Computed values

r²SCAN predicts that Ti$_{2}$HfCN$_{2}$ in I4/mmm, no. 139 has a V/N of 10.6 Å^3/atom.

HSE06 gives K$_{3}$BS$_{3}$ in P2$_{1}$/c, no. 14 a calculated smallest direct gap of 3.80 eV.

PBE gives GdY$_{2}$AuO$_{4}$ in P4/mmm, no. 123 a formation energy per atom of -2.86 eV atom⁻¹.

r2SCAN+rVV10 predicts that Si$_{5}$C$_{4}$Ge in P3m1, no. 156 has a formation energy per atom of -0.05 eV atom⁻¹.

r²SCAN predicts that K$_{3}$Ni$_{2}$O$_{4}$(O$_{2}$) in P1, no. 1 has a density of 2.75 g cm⁻³ and an atomisation energy per atom of 3.81 eV atom⁻¹.

r2SCAN+U gives K2Ni2TeO6 in Cmcm a largest atomic magnetic moment of 1.70 μB, a magnetisation μ$_{0M}$ of 0.00 T and an energy change from FM to the most stable non-FM ordering of -4 meV per magnetic atom.

r²SCAN gives NbReB in P-62m, no. 189 a V/N of 12.5 Å^3/atom.

PBEsol predicts that zinc blende ZnS in F-43m, no. 216 (+1% uniaxial strain along [111]) has an E$_{strain}$ of 0.632 meV atom⁻¹ and a uniaxial tensile stress (negative in compression) of 1.212 GPa.

r2SCAN+rVV10 gives SrYNI2 in C2/m a formation energy per atom of -1.68 eV atom⁻¹.

PBEsol gives rock-salt TaC in Fm-3m (+0.8% biaxial strain in the (001) plane) a calculated E$_{g}$ of 0.00 eV.

r²SCAN predicts that Hf3Te2 in I4/mmm has a V/N of 25.7 Å^3/atom.

r²SCAN gives RbAu(CN)2 in R-3m a density of 3.49 g cm⁻³, a formation energy with respect to competing phases of 126 meV atom⁻¹ and an atomisation energy per atom of 4.95 eV atom⁻¹.

r²SCAN gives yttrium metaborate in P1, no. 1 a K of 61 GPa, a shear modulus of 29 GPa and a Young's modulus of elasticity of 74 GPa.

r²SCAN predicts that Mn$_{3}$GaN$_{3}$ in Cm, no. 8 has a density of 5.69 g cm⁻³, a formation energy with respect to competing phases of 171 meV atom⁻¹, an atomisation energy per atom of 4.27 eV atom⁻¹ and a Fermi-level density of states of 0.20 per eV per atom.

PBE gives wurtzite ZnSe in P63mc a V/N of 23.6 Å^3/atom. When ZnSe (P63mc) is measured, the volume is 22.39 Å³/atom (diffraction).

PBE gives K$_{3}$PdH$_{5}$ in P4/mbm, no. 127 a density of 2.34 g cm⁻³, a formation energy with respect to competing phases of 7 meV atom⁻¹ and an atomisation energy per atom of 2.23 eV atom⁻¹.